Calculated properties

When beryllium tungstate in F-43m is calculated with HSE06, the magnetization M is 0.00 Bohr magnetons per atom.
When Au3AgSc in Cm is calculated with PBEsol, the density is 14.37 g/cc and the DOS(E_F) is 0.29 per eV per atom.
When Hg2PrTlTe4 in P3m1 is calculated with r2SCAN+rVV10, the incompressibility is 37 GPa.
We ran r²SCAN on the (11-20) surface of Ti2SeS in P-6m2 (11.5-Å-thick slab) and found that its workfunction is 3.84 eV.
Experiment gives KBr (Fm-3m) at ambient pressure a volume of 35.69 Å³/atom (diffraction). We ran r2SCAN+D3(BJ) on NaCl-type potassium bromide (under 3 GPa pressure) and found that its volume per atom is 30.8 Å^3/atom.
When Fe3Te3O14 in P1 is calculated with r2SCAN+U (remark: the magnetic order is undecided), the maximum magnetic moment on an individual atom is 3.92 μB, the volume magnetization μ_0M is 0.21 T and the lowest energy among non-FM spin configurations, referenced to FM is -75 meV per magnetic atom.
When zinc-blende boron antimonide is calculated with PET-OMAD-S (machine-learned potential), the ν_H is 0.211, the polycrystalline longitudinal elastic wave velocity v_l is 5.597 km s⁻¹, the transverse elastic wave velocity in the polycrystal is 3.389 km s⁻¹ and the θ_D from elastic constants is 426.9 K.
We ran r²SCAN on CoK4H6 in Im-3m and found that its formation energy is -0.20 eV/atom.
We ran r²SCAN on Ca(OH)2·H2O in Pm and found that its formation energy is -1.62 eV/atom.
When Hg2CdLa3 in P-3m1 is calculated with PBEsol, the density of electronic states g(E) within roughly 0.4 eV on either side of the Fermi level is 1.094 states/eV per atom and the energy of mixing ΔE_mix (reference states: LaCd and LaHg, both in space group Pm-3m) is 1.249 meV atom⁻¹.
We ran HSE06 on bismuth magnesium titanate in R3 and found that its formation energy is -2.08 eV/atom.
We ran HSE06 on Rb7Ca2Y7Se16 in R3m and found that its calculated smallest direct band-gap energy E_g,dir is 1.90 eV.
When BeCd3Te4 in P-43m is calculated with PBEsol, the transverse elastic wave velocity in the polycrystal is 1.755 km s⁻¹ and the θ_D from elastic constants is 186.9 K.
We ran PBE on Dy2AuAl6Si4 in R-3m and found that its density is 5.15 g/cc, its energy relative to the most stable decomposition products is 7 meV atom⁻¹ and its DOS(E_F) is 0.24 per eV per atom.
When Pt2MnLu2 in Immm is calculated with r2SCAN, harmonic, the min ω_opt(Γ) (r2SCAN, < 0 if imaginary) is 94 cm⁻¹, the highest q = 0 phonon frequency from the analytic part of the r2SCAN dynamical matrix is 247 cm⁻¹, the lowest cell-doubling phonon frequency (r2SCAN, negative if imaginary) is 60 cm⁻¹, the r2SCAN imaginary soft-mode frequency (most negative value, 0 if none) is 0 cm⁻¹, the max. phonon freq. (r2SCAN) is 264 cm⁻¹ and the mode-averaged phonon frequency ω_avg from the r2SCAN meta-GGA is 114 cm⁻¹.
We ran a learned potential, on a structure that the potential relaxed and DFT didn't on GaLi7Rb2O6 in Cmm2 and found that its MLIP-relaxed volume (no DFT relaxation) is 11.56 Å^3/atom, its MLIP formation energy (MLIP-relaxed structure, no DFT relaxation) is -1.984 eV/atom and its MLIP energy above competing phases (MLIP-relaxed structure, no DFT relaxation) is 75 meV atom⁻¹.
When Ga2TlCl7 in C2 is calculated with HSE06, the calculated E_g is 5.44 eV.
When MoScMn2O6 in R3 is calculated with r²SCAN, the density is 5.09 g/cc and the cohesive energy E_c is 5.76 eV/atom.
We ran HSE06 on ZrNaK3O4 in P-43m and found that its formation energy is -1.76 eV/atom.
We ran VASP (PBE+U) on C in a 1000 nm thick Ga21In15N36 layer doped to 7 × 10¹⁶ cm⁻³ and found that its energy level above the valence-band maximum (VBM) is 0.6839 eV, its Voc is 1.48 V and its power conversion efficiency (PCE) is 21.0 %.
When Fe3Ca5O8 in F222 is calculated with r2SCAN+U (remark: the magnetic order is undecided), the magnetization M is 0.25 Bohr magnetons per atom.
We ran PBE on Al4Pt4Mg in R-3m and found that its formation energy is -0.91 eV/atom.
We ran r2SCAN+rVV10 fit to orders on SnMn3Rb2As4 in Cm (transition: Néel) and found that its Curie–Weiss temperature Θ_CW from exchange parameters fitted to magnetic orderings is -1893 K, its magnon bandwidth W from a fit to the energies of magnetic configurations is 192 meV and its magnon speed from a fit to the energies of magnetic configurations is 23.0 km s⁻¹.
Experimentally, unstrained CuScO2 (3-layer polytype, R-3m) has an optical gap of 3.88 eV (powder, UV-vis absorption spectra). When copper scandium oxide in R-3m (cell parameters taken from CuInO2) is calculated with HSE03+SOC, the calculated minimum direct band gap is 3.460 eV.